{"formula": "Nb₅Pd", "sg": "Cmmm", "xc": "DFT (PBEsol)", "volume [Å³ per atom]": 17.0}
{"formula": "Ta₄Nb₃Sn", "sg": "P4/mmm", "xc": "r2SCAN meta-GGA", "volume [Å³ per atom]": 18.4}
{"formula": "Fr2ScInCl6", "sg": "Fm-3m", "xc": "PET-MAD-S 1.6 (machine-learned potential)", "volume [Å³ per atom]": 33.0}
{"formula": "Sc₄As₃S", "sg": "Cmmm", "xc": "r2SCAN+rVV10", "volume [Å³ per atom]": 19.6}
{"formula": "rutile SnO₂", "case": "under biaxial strain of -0.75% in the (100) plane", "xc": "PET-MAD-S 1.6 (machine-learned potential)", "volume [Å³ per atom]": 12.0, "expt.": "unstrained SnO2 (P42/mnm): volume 11.97 Å³/atom (diffraction)"}
{"formula": "Pb₇Si", "sg": "P-43m", "xc": "rSCAN", "volume [Å³ per atom]": 39.0}
{"formula": "AlGe₃O₈", "sg": "Immm", "xc": "r2SCAN meta-GGA", "volume [Å³ per atom]": 9.3}
{"formula": "ordered Sr₀.₅Ca₀.₅HfO₃", "sg": "P4/mmm", "xc": "DFT (PBEsol)", "volume [Å³ per atom]": 13.6}
{"formula": "Cr₃Rh₅", "sg": "Amm2", "xc": "r2SCAN+rVV10", "volume [Å³ per atom]": 13.5}
{"formula": "Fe₂Ni₇", "sg": "P-62m", "xc": "DFT (PBEsol)", "volume [Å³ per atom]": 10.6}
{"formula": "NaBeSi₃P₅", "sg": "C2/c", "xc": "r2SCAN+rVV10", "volume [Å³ per atom]": 19.0}
{"formula": "MgZr₃Zn₂NiAl₂", "sg": "Amm2", "xc": "r2SCAN meta-GGA", "volume [Å³ per atom]": 17.3}